First-principles data

Formula, Symmetry, System, measured, Method, Result
tantalum tungsten chromium phosphide TaWCr₂P₄, "Amm2, No. 38", at p = 6 GPa, -, DFT (r2SCAN), a-axis length 3.129 Å; lattice constant b 6.232 Å; c 10.94 Å; density 9.227 g/cm³; ⟨dNN⟩ 2.355 Å; shortest Cr–neighbor distance in the first coordination shell 2.316 Å
2H-SnS2, P-3m1, -1.6% biaxial strain in the (0001) plane, "unstrained SnS2 (1T layered, P-3m1): a = 3.65, c = 5.9 Å; unstrained SnS2 (berndtite (beta), P-3m1): density 4.46 g/cm³", PBE+D3(BJ), a-axis length 3.609 Å; c 5.869 Å; density 4.586 g/cm³; ⟨dNN⟩ 2.567 Å; shortest S–neighbor distance in the first coordination shell 2.567 Å; longest center-to-vertex distance in the S coordination polyhedron 2.567 Å
gallium aluminum nitride Ga₂AlN₃, "P3m1, No. 156", biaxially strained by +2% in the (0001) plane, -, DFT (PBEsol), a-axis length 3.217 Å; c 7.662 Å; density 5.040 g/cm³; ⟨dNN⟩ 1.933 Å; shortest N–neighbor distance in the first coordination shell 1.893 Å; longest center-to-vertex distance in the N coordination polyhedron 1.966 Å
α-GeTe, R3m, -2% biaxial strain in the (0001) plane, "unstrained GeTe (R3m): a = 4.162, c = 10.672 Å (polycrystal, 295 K, XRD), density 6.14 g/cm³", DFT (PBEsol), a-axis length 4.077 Å; c 10.67 Å; density 6.496 g/cm³; ⟨dNN⟩ 2.801 Å; shortest Ge–neighbor distance in the first coordination shell 2.801 Å; longest center-to-vertex distance in the Ge coordination polyhedron 3.114 Å